DFT results

- Ti3GaN4 [R3m, no. 160]: DFT (r2SCAN) mass per unit volume 5.56 g/cm^3, E_hull (compound itself excluded from the hull) 184 meV atom⁻¹, energy of cohesion 5.94 eV per atom, Fermi-level density of states 0.46 per eV per atom
- PbSbO2I [P21/m]: hybrid DFT (HSE06) average distance d_avg from I to the 10 nearest atoms 3.711 angstrom
- cubic cadmium monosulfide [F-43m, no. 216], +3% uniaxial deformation along [110], cell otherwise fixed: DFT-PBEsol hole effective mass (harmonic mean over directions) 0.280 mₑ, ΔE vs. the undeformed cell 6.160 meV atom⁻¹, stress along the uniaxial loading direction (positive for tension) 2.630 GPa; vs observed: unstrained CdS (P63mc): hole mass 0.8 m_e (300 K)
- Na2CsTeCl [Cmcm, no. 63]: r2SCAN+rVV10 5p orbital population per Cs atom (occupied states) 6.0, normalized first moment of the occupied Cs 5p projected density of states about the VBM -8.01 eV, 5s orbital population per Te atom (occupied states) 1.8, normalized first moment of the occupied Te 5s projected density of states about the VBM -9.12 eV, 5p orbital population per Te atom (occupied states) 5.3, normalized first moment of the occupied Te 5p projected density of states about the VBM -0.57 eV
- Cr5P4O16 [P-1, no. 2]: r2SCAN+U shifted to the HSE06 gap index of refraction at 40° to the b-axis for a wavelength of 589 nm 1.77, n (λ = 589 nm, E at 40° to a) 1.79, n at 589 nm along the indicatrix axis 43° from the crystallographic c axis 1.85
- Pt2RhSc4 [R-3m, no. 166]: DFT (r2SCAN) 3d orbital population per Sc atom (occupied states) 1.8, mean energy of the filled scandium 3d states measured from the Fermi level -2.47 eV, 4d orbital population per Rh atom (occupied states) 8.4, mean energy of the filled rhodium 4d states measured from the Fermi level -2.72 eV, 5d orbital population per Pt atom (occupied states) 8.9, mean energy of the filled platinum 5d states measured from the Fermi level -4.15 eV
- BiP7 [P213]: hybrid DFT (HSE06) atomic volume 31.6 Å3/atom
- Zn3CoFe8O16 [P-4m2]: r2SCAN+U electron density-of-states effective mass 2.4 mₑ, effective density of states in the conduction band at 300 K 9.3e+19 cm⁻³, ΔE to next CB (same spin) 0.04 eV, hole effective mass 2.0 mₑ, m*_DOS,h 2.2 mₑ, effective density of states in the valence band at 300 K 8.3e+19 cm⁻³
- Nb4RhS8 [P6_3/mmc, no. 194]: DFT (r2SCAN) real dielectric function ε1(633 nm) 9.3, ε″(633 nm) 10
- Na2S2O3 [P21/c], interstitial H: DD-RSH-CAM (+1/-1) transition level above the valence band 4.07 eV, (+1/-1) transition level below the conduction band 3.85 eV
- B2 TlMg [Pm-3m, no. 221]: DFT (r2SCAN) Fermi-level DOS projected onto Tl 6s orbitals (per eV per Tl atom) 0.098, Fermi-level DOS projected onto Tl 6p orbitals (per eV per Tl atom) 0.48
- AgCsTe [P6_3/mmc, no. 194]: DD-RSH-CAM with spin-orbit coupling computed lowest direct band-to-band transition energy minus band gap in DD-RSH-CAM 0.00 eV
- double perovskite CrCa2SbO6: r2SCAN+U electron effective mass along the b axis 1.1 mₑ, effective mass of electrons at an angle of 16° to the normal of the ab plane 1.1 mₑ, me* at 16° from a 1.3 mₑ
- CaBi4S7 [C2/m]: r2SCAN+rVV10 heat of formation -0.78 eV per atom
- Fm-3m Co(111) on P-62m CaAgAs(10-10): r2SCAN+rVV10 (remark: this method failed a lab check: work of separation) interface separation energy 2.49 J/m²
- Al4Au4Mg5 [I4/m, no. 87]: DFT (r2SCAN) atomic volume 18.4 Å3/atom
- Co2AlSi2 (0001) (P-3m1) contact on ZnGeO3 (0001) (R-3): r2SCAN+rVV10 with HSE06 band edges (remark: this method failed a lab check: a barrier's change between two metals on one substrate) electron injection barrier 0.731 eV, hole injection barrier 3.73 eV
- Mo3Ta4 [I4/mmm, no. 139]: DFT (r2SCAN) L* 79, CIELAB a* 0.00, CIELAB b* 2, C* 2
- MgZr4 [C2/m, no. 12]: DFT (r2SCAN) atomic volume 23.0 Å3/atom
- In8Ba [I4/mmm, no. 139]: DFT (r2SCAN) L* 92, CIELAB a* 0.00, CIELAB b* -1, C* 1
- Li4BaCa2Si2N6 [C2/m], (001) surface: DFT (r2SCAN) (remark: perhaps lowered by a distortion) γ_surf 0.85 J/m²
- Li6AsS5I [Cc, no. 9]: r2SCAN shifted to the HSE06 gap refractive index in the long-wavelength limit 2.03, optical permittivity ε_opt 4.13, refractive index at a wavelength of 589 nm 2.11, long-wavelength Δn 0.013, 589 nm birefringence 0.017, photon energy hν at the 1 per micron onset of direct absorption 3.32 eV
- orthorhombic BaI2 [Pnma]: RPBE (remark: it relaxed far from the starting structure) atomic volume 49.5 Å3/atom; vs observed: volume 42.18 Å³/atom (diffraction)
- C7H5MnNO5 [P2_1/c, no. 14]: r2SCAN+rVV10 Néel temperature 6.5 K, T_MFA 12 K, Weiss temperature -14 K, energy span of the magnon dispersion 1.4 meV, maximum spin wave speed c_max 0.89 km/s, magnon velocity (minimum) 0.31 km/s